With r2SCAN, we obtain for orthorhombic Au$_{7}$Ca$_{3}$Si$_{4}$ (Imm2) a density of states at the Fermi energy including spin-orbit interaction of 0.31 per eV per atom. Calculations on Sc2VC2 (P-3m1) (no spin) with r2SCAN yield an E$_{f}$ of -0.6 eV per atom. With HSE06 + SOC, we obtain for negative charge carriers (e⁻) in rosiaite (PbSb$_{2}$O$_{6}$) a maximum power factor per unit relaxation time (PF/τ) at 300 K of 2.6 ×10¹⁰ W/(m K² s), a maximum power factor per unit relaxation time (PF/τ) at 600 K of 7.2 ×10¹⁰ W/(m K² s) and a maximum power factor per unit relaxation time (PF/τ) at 900 K of 13 ×10¹⁰ W/(m K² s). With r2SCAN, we obtain for a dilute Sb solute in C40 VSi2 (P6422) (remark: it replaces Si) an E$_{sol}$ at the solubility limit of 1.91 eV and a relaxation volume ΔV$_{rel}$ of 10.1 Å³ per solute atom. Calculations on hexagonal MoCa$_{3}$N$_{3}$ (P6$_{3}$/m) with r2SCAN yield an E$_{f}$ of -1.0 eV per atom. With r2SCAN+rVV10, we obtain for trigonal Bi$_{2}$SrBa$_{2}$ (P$\bar{3}$m1) a theoretical smallest valence-to-conduction band separation at the same k-point of 0.51 eV and a theoretical band-gap energy (incl. SOC) of 0.34 eV. Calculations on rhombohedral Sc$_{8}$AsP$_{3}$Te$_{4}$ (R$\bar{3}$m) with r2SCAN yield a second-order elastic constant C$_{11}$ of 154 GPa, a second-order elastic constant C$_{12}$ of 40.1 GPa, a second-order elastic constant C$_{13}$ of 51.8 GPa, a second-order elastic constant C$_{33}$ of 144 GPa, a second-order elastic constant C$_{44}$ of 64.2 GPa and a second-order elastic constant C$_{14}$ of -15.8 GPa. Calculations on Al on the Pb site in rhombohedral PbLi$_{8}$O$_{6}$ (R$\bar{3}$) with r2SCAN with HSE06 band edges (remark: further charges may be stable) yield an emission linewidth at 300 K for electron capture by the 0 charge state of 0.78 eV. With r2SCAN+rVV10, we obtain for cubic HgEu$_{3}$O (Pm$\bar{3}$m) a local magnetic moment on Eu of 6.72 μB, a local magnetic moment on Hg of 0.23 μB and a local magnetic moment on O of -0.09 μB. With r2SCAN, we obtain for orthorhombic MoTiN$_{2}$ (Pmmn) a second-order elastic constant C$_{44}$ of 195 GPa, a second-order elastic constant C$_{55}$ of 199 GPa and a second-order elastic constant C$_{66}$ of 208 GPa. With r2SCAN + SOC, we obtain for holes in orthorhombic Bi$_{2}$AlLiRb$_{2}$ (Ibam) (remark: The undoped crystal's own electrons and holes change the coefficient by 10 μV/K or more up to 10¹⁸ per cm³ at 600 K and up to 10¹⁹ at 900 K, and the second set's often at heavier doping and lower temperature too. Those values hang on the gap, and on giving electrons and holes the same relaxation time. r2SCAN usually makes a gap too narrow. HSE06 gives these bands a gap of 0.55 eV) a Seebeck coefficient at 600 K and a carrier concentration of 1e+18 cm⁻³ of 489 uV/K, a Seebeck coefficient at 600 K and a carrier concentration of 1e+19 cm⁻³ of 314 uV/K, a Seebeck coefficient at 600 K and a carrier concentration of 1e+20 cm⁻³ of 125 uV/K and a Seebeck coefficient at 600 K and a carrier concentration of 1e+21 cm⁻³ of 54 uV/K. With r2SCAN, we obtain for orthorhombic HfO$_{2}$ (Pbca) a shear elastic modulus of 107 GPa, a modulus of elasticity in tension of 277 GPa, a lateral contraction ratio ν of 0.29, a ρ$_{calc}$ of 10.1 g/cc, a bulk modulus of 220 GPa and an A^U of 0.37. Experimentally, it has a bulk modulus of 220 GPa (at room temperature, by x-ray diffraction under pressure). Experimentally, HfO2 (P21/c) has a shear modulus of 109.2 GPa (powder, sonic resonance at room temperature). Experimentally, HfO2 (monoclinic, P21/c) has a Young's modulus of 240 GPa (298 K). Experimentally, HfO2 (phase not stated) has a Poisson's ratio of 0.2 and a density of 10.2 g/cm³. Calculations on tetragonal CuPd$_{4}$Sr$_{2}$Si$_{3}$ (P$\bar{4}$m2) with r2SCAN yield an interband imaginary permittivity ε″ at 0.5 eV of 75, an interband imaginary permittivity ε″ at 0.75 eV of 48, an interband imaginary permittivity ε″ at 1 eV of 28, an interband imaginary permittivity ε″ at 1.25 eV of 19, an interband imaginary permittivity ε″ at 1.5 eV of 14 and an interband imaginary permittivity ε″ at 2 eV of 9.5. Calculations on hexagonal Bi$_{3}$Ca$_{2}$Ba$_{3}$ (P6$_{3}$/mcm) with r2SCAN+rVV10 yield a local magnetic moment on Ba of 0.07 μB. Calculations on Sr3MoN4 (C2/c) with HSE06 yield a high-frequency dielectric constant of 4.60, a refr. index of 2.14, a double refraction of 0.053, a reflectance in the transparent region below the gap of 0.132 and an electronic polarizability volume of 19.6 Å³ per formula unit. Calculations on trigonal PdBaPO$_{6}$ (P312) with r2SCAN+rVV10 (remark: doubtful: the average over energy may be far from the value at the Fermi level itself, and can even change the other way) yield an electronic density of states near the Fermi level (within about 0.2 eV) of 0.548 states/eV per atom. Calculations on cubic Sn$_{3}$AgBa$_{4}$O$_{12}$ (Im$\bar{3}$m) with r2SCAN yield a mean atoms-in-molecules (AIM) charge on Ag of 1.42 e, a mean atoms-in-molecules (AIM) charge on Ba of 1.59 e, a mean atoms-in-molecules (AIM) charge on Sn of 2.57 e and a mean atoms-in-molecules (AIM) charge on O of -1.29 e. With r2SCAN, we obtain for hexagonal Sr$_{5}$Si$_{7}$ (P$\bar{6}$2m) an incompressibility of 53 GPa. Calculations on YAlTe2Cl2 (P2/c) with Meep, on r2SCAN with the gap of HSE06 yield a wire-grid polarizer extinction ratio at 193 nm of 30.3 dB and a pass-axis transmittance of the wire grid at 193 nm of 27 %. Calculations on Ca on the Cu site in tetragonal Cu$_{2}$CaO$_{4}$ (I4$_{1}$/a) (in equilibrium with the phases into which the crystal would decompose) with r2SCAN with HSE06 band edges (remark: further charges may be stable) yield a ΔE$_{f}$(q = -1) with the Fermi energy at the VBM of 4.35 eV. Calculations on amorphous 32.9BaO·13.3Bi$_{2}$O$_{3}$·53.8SiO$_{2}$ with r2SCAN+rVV10 (remark: a learned potential made the glass) yield a Cahill–Pohl κ$_{min}$ at 300 K of 0.64 W m-1 K-1, a high-temperature amorphous limit of thermal conductivity (Cahill–Pohl) of 0.68 W m-1 K-1, a longitudinal sound velocity of 3.81 km s⁻¹ and a shear wave velocity of 2.01 km s⁻¹. With r2SCAN+rVV10 with HSE06 band edges, we obtain for interstitial H in MgHgSn2As4 (I-4) (in the growth that favours it most) a ΔE$_{f}$(q = +1) with the Fermi energy at the VBM of 0.72 eV and a ΔE$_{f}$(q = 0) with the Fermi energy at the VBM of 1.17 eV. With r2SCAN, we obtain for tetragonal CuYBN (P4/nmm) a Re ε$_{r}$ at 633 nm wavelength of -4.1 and an optical dielectric constant (imaginary part, 633 nm) of 5.5. With HSE06, we obtain for the B1 SrO (110) surface (half a plane of SrO termination above SrO, from the bulk band edges) a surface ionisation energy of 4.6 eV.